Simulation summary

ZnPd$_{9}$Sb$_{2}$ (space group P4/mmm) by DFT-r2SCAN → real part ε$_{1}$ of the complex permittivity for 633 nm light -5.2, ε″(633 nm) 33
La5Co6 (space group Cmmm) by DFT-r2SCAN → V/N 23.3 A^3/atom
Al$_{2}$La$_{2}$Ge$_{2}$C (space group C2/m) by DFT-r2SCAN → real part ε$_{1}$ of the complex permittivity for 633 nm light 15, ε″(633 nm) 17
Mn$_{2}$GeO$_{4}$ (space group Pnma) by r2SCAN+U → energy above the hull (EAH) 0.0 meV/atom, theoretical density 4.78 g/cm^3; vs experimental value: density = 4.82 g/cm³ (α, olivine type, X-ray density)
Ba2CoO4 (space group Cmcm) by DFT-HSE06 → max. abs. magnetic moment per Co atom (within atomic spheres) 3.02 Bohr magnetons, max. abs. magnetic moment per O atom (within atomic spheres) 0.39 Bohr magnetons; vs experimental value: Ba2CoO4 (P21/c): ordered moment = 2.69 μB (for Co, at 5 K, by neutron diffraction, on a single crystal)
Zn2CoWO6 (space group R3) by r2SCAN+U → highest phonon frequency ω$_{max}$ 841 1/cm, highest zone-centre LO frequency 838 1/cm, mean phonon frequency 340 1/cm, Debye temp. (from avg. phonon frequency) 652 K, largest gap in the vibrational density of states (VDOS) 69 1/cm, zero-point energy (ZPE) 63.2 meV/atom
Mn$_{3}$K$_{2}$O$_{7}$ (space group P$\bar{1}$) by r2SCAN+U → T$_{ord}$ (mean field) 41 K, Weiss temperature θ$_{W}$ 41 K
Cu$_{4}$PtCo (space group P$\bar{3}$m1) by optPBE-vdW → density of states N(E) averaged over approximately E$_{F}$ ± 0.2 eV 0.566 states/eV per atom, spin polarization near the Fermi level -42.27 %, maximum spin magnetic moment on a single atom 1.565 Bohr magnetons
cubic Laves phase V$_{2}$Hf by HSEsol → elastic constant C$_{33}$ 233 GPa, elastic constant C$_{44}$ 52.5 GPa, elastic constant C$_{66}$ 83.9 GPa; vs experimental value: C44 = 17 GPa (Laves C15, 200 K)
In$_{2}$ZnCu$_{2}$S$_{5}$ (space group Cm), $\mathrm{H_{i}}$ center, at the defect's most favorable μ limit by r2SCAN with HSE06 band edges → defect formation energy at the valence band maximum (q = +1) 0.77 eV, defect formation energy at the valence band maximum (q = -1) 2.65 eV
InAl$_{3}$Ru$_{2}$Ag (space group Amm2) by DFT (LDA) → density of states N(E) averaged over approximately E$_{F}$ ± 0.4 eV 0.437 states/eV per atom
NiSeO$_{3}$ (space group Pnma), temperature: 600 K by r2SCAN+U → a-axis phonon thermal conductivity κ$_{ph}$ 3.4 W/mK, κ$_{L}$,b 3.8 W/mK, lattice thermal conductivity κ$_{l}$ in the c direction 3.5 W/mK
Al$_{4}$RuMg (space group Pmma) by DFT-r2SCAN → V/N 16.3 A^3/atom
BiGeSbO6 (space group P312) by DFT-r2SCAN → V/N 12.8 A^3/atom
AlIr$_{5}$Sc$_{2}$B$_{2}$ (space group P4/mbm) by DFT-r2SCAN → average Bader volume of Sc 9.3 Å³, average Bader volume of Ir 19.3 Å³, average Bader volume of Al 4.6 Å³, average Bader volume of B 6.4 Å³
PtCoY$_{2}$C (space group P4/mmm) by DFT-PBEsol → density of states N(E) averaged over approximately E$_{F}$ ± 0.2 eV 0.460 states/eV per atom, Hill-averaged shear modulus G$_{H}$ 62.79 GPa, Hill Young's modulus E$_{H}$ 163.3 GPa, elastic constant C$_{11}$ 242.7 GPa, elastic constant C$_{12}$ 66.13 GPa, elastic constant C$_{13}$ 60.65 GPa